| Formula | Symmetry | Case | experiment | Method | Average volume per atom [A^3/atom] |
|---|---|---|---|---|---|
| CoNi2Pt intermetallic | I4/mmm, No. 139 | - | - | r²SCAN | 11.9 |
| ordered Mg1.5Cd1.5Zn2Sn | I4/mmm, No. 139 | - | - | r²SCAN | 19.8 |
| TiNbCo4 intermetallic | P4_122, No. 91 | - | - | GGA-PBEsol | 11.9 |
| K2In7 intermetallic | P-3m1, No. 164 | - | - | r²SCAN | 29.6 |
| CdAu2GeTe4 | I-4, No. 82 | - | - | r²SCAN+rVV10 | 31.0 |
| ordered Ba2Sb0.5As0.5 | Cmcm, No. 63 | - | - | r²SCAN | 41.1 |
| Zr3Rh3Ga intermetallic | Cmcm, No. 63 | - | - | r²SCAN | 18.0 |
| silver zinc tin sulfide (Ag2ZnSnS3) | C2/c, No. 15 | - | - | r²SCAN+rVV10 | 22.1 |
| palladium titanium selenide (Pd3TiSe4) | P-43m, No. 215 | - | - | r²SCAN+rVV10 | 23.8 |
| Ta2W2Nb intermetallic | I4mm, No. 107 | - | - | r²SCAN | 17.0 |
| ordered Zr0.5Ti0.5NiGe2 | P4mm, No. 99 | at a pressure of 15 GPa | - | GGA-PBEsol | 13.7 |
| ordered AlP0.4As0.2Sb0.4 | I-4m2, No. 119 | - | - | HISS | 24.0 |
| LiY2Ti2O5S2 | Immm | - | volume = 13.95 Å³/atom (diffraction) | r²SCAN | 14.0 |
| Ta3W3Au2 intermetallic | R32, No. 155 | superlattice period 1 + 1 | - | HISS | 16.7 |
| ZnGa2GeN4 | Pmc2_1, No. 26 | - | - | r²SCAN | 11.3 |
| CdCl2-type nickel iodide | - | - | - | PBE+U | 35.7 |